Calculated properties

Within a calculation of effective masses (r2SCAN on HSE06+D3's structure, without spin-orbit coupling), La3GeI5 [P21/m, #11] is found to have a mean hole effective mass m_h* of 0.55 m0, an electron density-of-states effective mass of 0.93 m0, an electron effective mass in the lightest direction of 0.16 m0, an electron effective mass in the heaviest direction of 20.01 m0, an energy separation to the next conduction band at the CBM of 0.45 eV and a hole density-of-states effective mass of 2.31 m0.

SnP2Se6 [Fdd2, #43] was studied in r2SCAN+rVV10, where its volumetric mass density equals 4.21 g cm⁻³, its ΔE vs. competing phases equals 36 meV per atom and its cohesive energy (E_coh) equals 3.17 eV per atom.

Ba2ZnAs2 [Ibam, #72] was studied in HSEsol, where its calculated E_gap equals 1.09 eV.

Within r²SCAN, B2 MgAu (-2.4% uniaxial strain along [001]) (remark: without LO-TO splitting) is found to have a highest optical phonon frequency at Γ of 201 cm-1.

Sr3La2Al2O7(O2)2 [I4/mmm, #139] was studied in r²SCAN, where its magnetic moment per atom equals 0.00 μB per atom.

Within GGA-PBE, Li5AuO4 [C2/m, #12] is found to have a volumetric mass density of 4.67 g cm⁻³, a ΔE vs. competing phases of -16 meV per atom and a cohesive energy (E_coh) of 3.90 eV per atom.

Within r2SCAN+rVV10, In13N3 [R3m, #160] is found to have a volume of 22.3 Å³/atom.

Within r²SCAN, Pd4Pt5In2Sn [P4/mmm] is found to have a calculated E_gap of 0.00 eV.

zinc-blende indium arsenide [F-43m, #216] was studied in GGA-PBEsol, where its volume equals 28.3 Å³/atom. Experimentally, InAs (F-43m) has a volume of 27.79 Å³/atom (diffraction).

YFeBr [P-3m1, #164] was studied in r2SCAN+rVV10, where its volumetric mass density equals 5.28 g cm⁻³, its ΔE vs. competing phases equals 44 meV per atom, its cohesive energy (E_coh) equals 4.52 eV per atom and its density of states at the Fermi energy equals 0.32 per eV per atom.

A sheet of 4H-SnS2 [P63mc] (4 layers) was studied in PBE+D3, where its cleavage energy E_cl equals 0.34 J m-2.

Within LDA, chalcopyrite zinc germanium phosphide is found to have a volume of 19.2 Å³/atom. In experiments on it, the volume is 20.05 Å³/atom (diffraction).

Within r²SCAN, rock-salt TaC [Fm-3m] (+0.8% biaxial strain in the (001) plane) is found to have a wavenumber of the lowest-lying optical phonon at the Brillouin zone centre (negative if imaginary) of 512.9 cm-1, an ab-plane electron-phonon resistivity at 300 K of 23.64 μΩ-cm, a c-axis electron-phonon resistivity at 300 K of 19.12 μΩ-cm, a λ_e-ph of 1.056 and a mean free path of electrons at 300 K of 3.320 nm. Measurements on unstrained TaC (Fm-3m) find an electron–phonon coupling constant of 0.62. Measurements on unstrained TaC (NaCl type, Fm-3m) find a resistivity of 30 μΩ cm. Measurements on unstrained TaC (cubic (A1), Fm-3m) find a resistivity of 25 μΩ cm.

Ca(N3)2 (calcium azide) [Fddd, #70] (gap: own, wavelength: 589, thickness: 500) was studied in r²SCAN, where its calculated optical absorption edge minus bandgap equals 0.56 eV, its calculated Kane energy E_P of the lowest direct interband transition equals 0.01 eV, its spread in the absorption edge across light polarizations equals 0.13 eV, its abs. coeff. (589 nm) equals 0.00 per μm, its theoretical maximum solar cell efficiency for a film 500 nm thick equals 0.0 % and its refractive index at 589 nm equals 2.09.

Within HSE, Ca2NiTiO6 [C2/m, #12] is found to have a calculated E_gap of 1.90 eV.

AgBr5Cl4 [I4/m, #87] was studied in r2SCAN+rVV10, where its volume equals 29.5 Å³/atom.